Computed values

| Compound | Space group | System | Functional | Result | observed |
|---|---|---|---|---|---|
| VCrNiGa | F-43m, no. 216 | - | DFT-r2SCAN | density 7.54 g/cm³; cohesive energy 4.06 eV/atom; states at Fermi level 0.32 per eV per atom | - |
| Fe₂In₂O₅(OH)₂ | P-3m1, no. 164 | - | DFT-r2SCAN | density 5.15 g/cm³; energy above competing phases 143 meV/atom; cohesive energy 4.45 eV/atom | - |
| ZrPtGe | F-43m | - | DFT-PBE | mean electron effective mass 1.09 electron masses | - |
| LaPd₂Al₃ | P6/mmm, no. 191 | - | DFT-r2SCAN | highest vibration at Γ, without the longitudinal shift 397 cm⁻¹; lowest optical vibration 117 cm⁻¹; frequency of La in step with its own copies 115 cm⁻¹ | - |
| Hf₂SnS₆ | C2/m, no. 12 | 2D slab, 2-layer-thick film | PBE+D3(BJ) | cleavage energy 0.37 J/m² | - |
| Ba₄MgRh₆Sb₆ | Im-3m, no. 229 | - | a learned potential, quasi-harmonic to first order, on a structure that the potential relaxed and DFT didn't | thermal expansion along c at 300 K by a learned potential 12.3 10⁻⁶/K | - |
| HfTi₂S₆ | C2/m, no. 12 | - | DFT-r2SCAN | density 4.03 g/cm³; energy above competing phases 14 meV/atom; cohesive energy 5.30 eV/atom | - |
| Zr₄NiP | P4/mcc, no. 124 | - | DFT-r2SCAN | volume 18.6 Å³ per atom | - |
| BaFe2O4 | Pmna | - | r²SCAN linear response | magnon bandwidth by linear response 158 meV; Curie-Weiss temperature by linear response -1312 K; magnon speed by linear response 51.8 km/s | - |
| monoclinic indium(II) selenide | C2/m, no. 12 | 2D slab, 2-layer-thick film | PBE+D3(BJ) | cleavage energy 0.51 J/m² | - |
| Li3CuS2 | P-4m2 | temperature: 300, bands: hse06, carriers: holes, doping: 19 | AMSET (r²SCAN's bands fitted to HSE06's, with spin-orbit coupling) | mobility of holes at 300 K by AMSET 17 cm²/(V s); mobility of holes at 300 K by AMSET along the second-best axis 18 cm²/(V s); share of polar phonons in the pure crystal's scattering of holes at 300 K 96 %; rate at which polar phonons scatter holes in the pure crystal at 300 K 89.9 per ps; mobility with 10¹⁹ holes per cm³ at 300 K by AMSET 16 cm²/(V s); conductivity with 10¹⁹ holes per cm³ at 300 K by AMSET 26 S/cm | - |
| Ca₃Ga₂P₄ | C2/c, no. 15 | - | DFT-r2SCAN | density 3.18 g/cm³; energy above competing phases -3 meV/atom; cohesive energy 3.88 eV/atom | density 3.174 g/cm³ (monoclinic, single crystal, 200 K, X-ray density) |
| MnTcBr6 | R-3 | - | r²SCAN+U | density 4.84 g/cm³; energy above competing phases 62 meV/atom | - |
| PbNi₃O₆ | R3, no. 146 | - | r²SCAN+U | largest atomic moment 1.69 μB; magnetisation 0.00 T; lead of parallel spins over the best other order -2 meV per magnetic atom | - |
| B2 LiAg | - | - | DFT-PBEsol | formation energy -0.18 eV per atom | - |
| K₃Mn₂Pd₂F₁₂ | P1, no. 1 | - | r²SCAN+U | formation energy -2.50 eV per atom | - |
| KI | Pm-3m | - | r²SCAN+rVV10 | density 3.62 g/cm³; energy above competing phases 41 meV/atom; cohesive energy 2.84 eV/atom | KI (Fm-3m): cohesive energy 2.7 eV per atom; KI (NaCl structure, Fm-3m): density 3.1279 g/cm³ (295 K) |
| vacancy-ordered double perovskite cesium chlorostannate | - | at 4.5 GPa | GLLB-SC | computed band gap 4.39 eV | Cs2SnCl6 (vacancy-ordered double perovskite, Fm-3m) at ambient pressure: band gap 3.9 eV |
| zinc-blende aluminium arsenide | F-43m, no. 216 | at 4 GPa | PBE+rVV10L | computed smallest direct gap 2.204 eV | AlAs (zincblende, F-43m) at ambient pressure: smallest direct gap 3.02 eV (300 K, earlier measurement quoted from literature) |
| L10 NiCu | P4/mmm | - | DFT (LDA) | volume 10.4 Å³ per atom | - |
| aluminium metaphosphate (AlP₃O₉) | P-3c1, no. 165 | - | r²SCAN+rVV10 | density 2.77 g/cm³; energy above competing phases 7 meV/atom; cohesive energy 5.66 eV/atom | AlP3O9 (phase not stated): density 2.78 g/cm³ (298 K) |
| B3 aluminum monophosphide | - | (111)-plane biaxial strain: +2% | DFT-PBE | computed band gap 1.47 eV | unstrained AlP (zincblende, F-43m): band gap 2.41 eV (300 K, indirect) |
| CsAuTe | Pmma, no. 51 | - | DFT-PBE | volume 43.0 Å³ per atom | volume 39.55 Å³/atom (diffraction) |
| TiRuSi | P-62m | - | DFT-r2SCAN | density 6.91 g/cm³; cohesive energy 6.10 eV/atom; states at Fermi level 0.565 per eV per atom | - |
| Si₄BiAs₅ | P-3m1, no. 164 | - | r²SCAN+rVV10 | computed band gap 0.07 eV | - |
| NdCu3FeTi3O12 | R-3 | - | r²SCAN+U | density 5.86 g/cm³; energy above competing phases 14 meV/atom | - |
| Ca₄GeS₅ | I4/mmm, no. 139 | - | DFT-HSE06 | computed band gap 1.57 eV | - |
| Ca₂CO₄ | Fddd, no. 70 | - | r²SCAN+rVV10 | density 3.26 g/cm³; energy above competing phases 187 meV/atom; cohesive energy 5.89 eV/atom | - |
| (010)-oriented B33 HfNi surface | - | non-spin-polarized | DFT-r2SCAN | surface energy 1.81 J/m² | - |
| HfMoCO | P3m1, no. 156 | - | DFT-r2SCAN | volume 11.4 Å³ per atom | - |
| PdIn | P6/mmm, no. 191 | - | r²SCAN+rVV10, from the Fermi surface | mean plasma frequency 5.57 eV | - |
| copper dialuminide (CuAl₂) | P4/mmm, no. 123 | with the lattice vectors of IrAl₂ | DFT-PBE | density of states within about 0.2 eV of the Fermi level 0.340 states/eV per atom; mean Fermi velocity 9.766 10⁵ m/s | - |